First-principles data

At the optB86b-vdW level, Hf2InC MAX phase (P63/mmc) shows a longitudinal velocity of sound of 4.82 km s⁻¹, a shear sound velocity of 2.90 km s⁻¹ and a characteristic Debye temperature Θ of 367 K. In experiments on it, the Debye temperature is 330 K (211 MAX phase, calorimetric).

According to AM05, CdI2-type hafnium ditelluride has a longitudinal velocity of sound of 2.15 km s⁻¹, a shear sound velocity of 1.41 km s⁻¹ and a characteristic Debye temperature Θ of 137 K.

According to revPBE+D3, bromellite (beryllium oxide) has a longitudinal velocity of sound of 11.9 km s⁻¹, a shear sound velocity of 7.23 km s⁻¹ and a characteristic Debye temperature Θ of 1252 K. In the lab, it shows a longitudinal speed of sound of 11.44 km/s (ceramic, 99.9% pure, 0.6% porosity), a transverse speed of sound of 7.345 km/s (bromellite, polycrystal, 298 K, ultrasonic interferometry) and a Debye temperature of 1173 K.

According to BLYP, cubic perovskite barium iridate has a longitudinal velocity of sound of 4.87 km s⁻¹, a shear sound velocity of 2.38 km s⁻¹ and a characteristic Debye temperature Θ of 327 K. In the lab, BaIrO3 (3C) shows a Debye temperature of 335 K (calorimetric, low-temperature specific heat).

At the revPBE level, Ba4Ag3Ge20 (Pm-3n) shows a longitudinal velocity of sound of 3.61 km s⁻¹, a shear sound velocity of 1.84 km s⁻¹ and a characteristic Debye temperature Θ of 209 K. Measurements on it find a Debye temperature of 323 K (type-I clathrate, calorimetric, heat capacity).

According to revPBE, rock-salt NaCl (Fm-3m) has a longitudinal velocity of sound of 4.29 km s⁻¹, a shear sound velocity of 2.51 km s⁻¹ and a characteristic Debye temperature Θ of 284 K. Measurements on NaCl (Fm-3m) find a longitudinal speed of sound of 4780 m/s, a transverse speed of sound of 2.628 km/s (halite) and a Debye temperature of 308 K (mostly from low-temperature calorimetry).

At the r²SCAN+rVV10 level, amorphous Si–Al–B–O–N (24.1 at.% Si, 10 at.% Al, 6 at.% B, 34.7 at.% O and 25.1 at.% N) (remark: a learned potential made the glass) shows a longitudinal sound velocity v_l of 7.78 km s⁻¹ and a shear-wave velocity V_S of 4.45 km s⁻¹.

According to r²SCAN+D3, lime (CaO) has a longitudinal velocity of sound of 8.26 km s⁻¹, a shear sound velocity of 4.97 km s⁻¹ and a characteristic Debye temperature Θ of 685 K. As measured, it has a longitudinal speed of sound of 8.15 km/s (rock salt, polycrystal), a transverse speed of sound of 4.92 km/s (298 K) and a Debye temperature of 671 K (300 K, from elastic constants).

At the BEEF-vdW level, MgNi3C (Pm-3m) shows a longitudinal velocity of sound of 6.18 km s⁻¹, a shear sound velocity of 2.94 km s⁻¹ and a characteristic Debye temperature Θ of 429 K. When it is measured, the Debye temperature is 287 K (cubic antiperovskite, ceramic, calorimetric, specific heat at 8 T).